DFT (r2SCAN) gives PdRhTe (space group Pnma) a V/N of 18 Å³ per atom.

DFT-PBEsol gives TaAl2 (space group No. 139) a V/N of 16 Å³ per atom.

r2SCAN+rVV10 predicts that CaMg4CdP4 (space group No. 164) has a V/N of 21 Å³ per atom.

SevenNet-l3i5 (machine-learned potential) gives ordered Zr0.25Ti0.75Si (space group No. 25) (remark: doubtful: it relaxed to a cell whose proportions differ from the given one's by over 8%) a V/N of 16 Å³ per atom.

DFT (r2SCAN) predicts that holmium vanadate (space group No. 88) has a V/N of 12 Å³ per atom. Measurements on HoVO4 (I41/amd) find a volume of 12.98 Å³/atom (diffraction).

DFT (r2SCAN) gives Zr2RuC (space group P63/mmc) a V/N of 16 Å³ per atom.

DFT-PBE gives La3S4 (space group I-43d) (no spin) a V/N of 24 Å³ per atom. Experiment gives La3S4 (I-43d) a volume of 23.76 Å³/atom (diffraction).

DFT (r2SCAN) gives ScMg2 (space group No. 129) a V/N of 23 Å³ per atom.

r2SCAN+rVV10 predicts that scheelite-type yttrium vanadate has a V/N of 12 Å³ per atom. In the lab, YVO4 (I41/amd) shows a volume of 13.28 Å³/atom (diffraction).

DFT (r2SCAN) gives La2O(CN2)2 (space group No. 12) a V/N of 16 Å³ per atom.

Stillinger-Weber (force field) gives ordered Cd0.5Zn0.5Se (space group No. 160) a V/N of 25 Å³ per atom.

DFT (r2SCAN) gives BaLaCuSe3 (space group Cmcm) a V/N of 28 Å³ per atom.

DFT-PBEsol predicts that ordered Sn0.75Si0.25O2 (space group No. 71) has a V/N of 11 Å³ per atom.

DFT (r2SCAN) gives HfZnAl2 (space group No. 152) a V/N of 16 Å³ per atom.

DFT (r2SCAN) gives Pt (space group Fm-3m) (at 2.5 GPa) a V/N of 15 Å³ per atom. As measured, Pt (Fm-3m) at ambient pressure has a volume of 15.08 Å³/atom (diffraction).

DFT (r2SCAN) gives PtInSn (space group No. 216) a V/N of 22 Å³ per atom.